DFT (r2SCAN) predicts that BaO6SrTc2 (space group Fm-3m, cubic) has a maximum local magnetic moment of 1.48 Bohr magnetons, a magnetisation μ0M of 0.00 T and an energetic preference for ferromagnetism over the lowest-lying alternative ordering of -427 meV per magnetic atom.
DFT (PBEsol) gives tetragonal AsCu3S4 (at the lattice parameters of Cu3SbS4) (remark: doubtful) a ρ(300 K) of 91.6 μΩ·cm.
DFT (r2SCAN) gives TaNbRu2 (space group P4/mmm) an average volume per atom of 15.9 Å3/atom.
r2SCAN+D3(BJ) predicts that Cd4S5TeZn2 (space group P3m1, trigonal) (under an applied pressure of 2 GPa) has an average volume per atom of 23.8 Å3/atom.
DFT (PBEsol) gives a neutral Cd antisite on the Zn site in Cd3O5Zn2 (space group R-3m, rhombohedral) (30-atom supercell, elemental reference states) an energy of formation of 0.62 eV.
MS2 predicts that wurtzite MgSe (space group P63mc) has an average volume per atom of 26.3 Å3/atom.
DFT (PBE) predicts that TiMoN (space group I41md) has an E_form of -0.86 eV atom⁻¹.
r2SCAN+rVV10 predicts that SrCaNCl (space group Imma) has a volumetric mass density of 3.56 g/cm³, a decomposition energy (negative if stable) of 76 meV/atom and a cohesive energy of 4.31 eV atom⁻¹.
DFT (r2SCAN) predicts that C2VW (space group P6_3/mmc, hexagonal) (species: Te) has an energy given off on taking up solid Te of 0.20 eV per Te atom and a first-step tellurium uptake by weight of starting material of 98.6 %.
hybrid DFT (HSE06) predicts that GaO5ScZn2 (space group R3m, rhombohedral) has a calculated E_gap of 3.86 eV.
r2SCAN+U+rVV10 predicts that KVMoCl6 (space group P1) has an E_form of -1.57 eV atom⁻¹.
a fit to the RPA's screening (on r2SCAN's bands) gives CCa2N2Te (space group P2/m, monoclinic) an inverse screening length of 1.26 Å⁻¹.
r2SCAN+rVV10 gives AuBaH (space group P4/nmm, tetragonal) a highest Γ-point phonon frequency without LO–TO splitting of 843 cm^-1, a frequency ω of the phonon with the highest infrared intensity of 843 cm^-1, an IR intensity ratio I_max/ΣI of 57 %, a maximum IR mode intensity of 3064 km/mol per formula unit and a volume-normalized sum of all IR mode intensities of 75.42 km/mol per Å³.
r2SCAN+rVV10 predicts that Ca3LiMg (space group R-3m, rhombohedral) has a total magnetic moment per atom of 0.00 μB/atom.
PBEsol, at 300 K with vibrations predicts that marcasite-type ruthenium diphosphide (space group Pnnm, orthorhombic) has an atomic volume at 300 K with phonon contributions (PBEsol) of 14.38 Å3/atom. Measurements on RuP2 (Pnnm) find a volume of 14.42 Å³/atom (diffraction).
DFT (r2SCAN) predicts that Cs3NbO4 (space group I-42m, tetragonal) has an electronic contribution to the dielectric constant of 2.82, a lowest Γ-point optical vibrational wavenumber of -39 cm^-1 and an ω_max(Γ) with LO–TO splitting of 806 cm^-1.
HSE06@PBE gives BiNaO2 (space group P4mm, tetragonal) a calculated E_gap of 2.16 eV.
r2SCAN+rVV10 predicts that Al2As3PSr3 (space group C2, monoclinic) has a total magnetic moment per atom of 0.00 μB/atom.
a calculation of masses (PBEsol's bands fitted to HSE06's, without spin-orbit coupling) predicts that As2Ge2MgS2 (space group P-3m1, trigonal) has a HSE06 Fermi surface complexity factor for electrons of 8.3, an electron density-of-states effective mass (HSE06) of 1.29 m_0, a smallest principal electron effective mass (HSE06) of 0.26 m_0, a HSE06 electron effective mass along the heaviest direction of 0.56 m_0, a HSE06 minimum direct CB1–CB2 splitting near the CBM of 0.61 eV and an assured electron Fermi-surface complexity factor Nv*K* at the HSE06 level of 8.3.
EAM (force field) predicts that NiPd (space group I4_1/amd, tetragonal) has a lowest zone-center optical phonon frequency (negative if imaginary) of 151.2 cm^-1.
r2SCAN+rVV10 gives AlGeK (space group P4/nmm, tetragonal) a smallest eigenvalue of the plasma frequency tensor of 0.16 eV, a fraction of incident solar radiation absorbed by a flat surface of 63 %, a −ε1/ε2 at 633 nm of 0.00, a 633 nm reflectivity of 37 %, a daylight transmittance at a film thickness of 10 nm of 35 % and an absolute reflectance anisotropy between polarizations at 633 nm of 2 points.
DFT (PBEsol) predicts that Mn3TaZn4 (space group Cmmm, orthorhombic) (+1.5% biaxial strain parallel to (100), zero out-of-plane strain) has a calculated E_gap of 0.00 eV.
r2SCAN+rVV10 predicts that RbCdAs (space group P63/mmc) has a calculated Kane energy at the minimum direct band gap of 8.78 eV and a calculated absorption onset relative to the band gap of 0.06 eV.
optB86b-vdW predicts that Br8NaNb (space group P-1, triclinic) (nonmagnetic calculation) has a volumetric mass density of 3.78 g/cm³.